1. Mo3 Ta2 (I4/mmm, tetragonal): HSE06 atomic volume 16.3 A^3/atom
2. Fe3 Mn2 Pd3 (P$\bar{4}$m2, tetragonal): r²SCAN atomic volume 14.0 A^3/atom
3. La2GeMoO8 (I-4): PET-MAD-S 1.6 (machine-learned potential) atomic volume 13.6 A^3/atom
4. As2 Cu1 (P2$_{1}$/c, monoclinic): r²SCAN atomic volume 19.4 A^3/atom
5. Sc3Bi2 (P4/m): r²SCAN+rVV10 atomic volume 25.8 A^3/atom
6. RhGe2 (I4/mcm): PBEsol atomic volume 15.5 A^3/atom
7. Al1 As3 Ba3 (Cmce, orthorhombic): r²SCAN+rVV10 atomic volume 32.4 A^3/atom; vs experiment: volume 32.33 Å³/atom (200 K, diffraction)
8. Bi2HfO4S (Pc): r²SCAN+rVV10 atomic volume 15.3 A^3/atom
9. S2 Se4 Sn2 Zr1 (C2/m, monoclinic), under 0.5 GPa pressure: rVV10 atomic volume 25.4 A^3/atom
10. MnCoCdSi (P4mm), +2.4% biaxial strain in the (100) plane: PET-OMat-S (machine-learned potential) atomic volume 14.0 A^3/atom
11. Ag2 Br4 Rb1 (P4$_{2}$/mmc, tetragonal): r²SCAN+rVV10 atomic volume 35.3 A^3/atom
12. Ge5 Pb1 (P3m1, trigonal): PBEsol atomic volume 25.7 A^3/atom